Values from experiment

AgTlTe2 (I-4m2, Z = 2, 298 K) by measurement -> unit cell volume 233.9 Å³, or 29.23 Å³ per atom
CsLaNb2O7 (P4/mmm, Z = 1, 296 K, diffraction) by measurement -> unit cell volume 170.4 Å³, or 15.49 Å³ per atom
ThCl4 (α (tetragonal), I41/a, Z = 4) by measurement -> unit cell volume 530.7 Å³, or 26.53 Å³ per atom
NdH12Cl3O6 (P2/c, Z = 2, 100 K, diffraction) by measurement -> unit cell volume 505.3 Å³, or 11.48 Å³ per atom
NiS2 (pyrite type, Pa-3, 12 atoms per cell) by measurement -> unit cell volume 182.3 Å³, or 15.19 Å³ per atom
Cs2LiLaBr6 (elpasolite (cubic K2NaAlF6 type), Fm-3m, Z = 4, powder X-ray diffraction) by measurement -> unit cell volume 1435 Å³, or 35.87 Å³ per atom
Pr2Mn3Cu9P7 (P-6, Z = 1, 173 K, X-ray diffraction) by measurement -> unit cell volume 310.3 Å³, or 14.78 Å³ per atom
Fe2Re3 (β-Mn type, P4132, Z = 4, approximately stoichiometric, X-ray diffraction) by measurement -> unit cell volume 265.8 Å³, or 13.29 Å³ per atom
TiCo (Pm-3m, 2 atoms per cell) by measurement -> unit cell volume 26.76 Å³, or 13.38 Å³ per atom
TbFe4Cu3O12 (Im-3, 40 atoms per cell, 100 K, diffraction) by measurement -> unit cell volume 399.8 Å³, or 10.00 Å³ per atom
H4C2NO2 (C2/m, Z = 4, diffraction) by measurement -> unit cell volume 336.7 Å³, or 9.35 Å³ per atom
BaMn2V2O8 (I41/acd, Z = 8, diffraction) by measurement -> unit cell volume 1355 Å³, or 13.03 Å³ per atom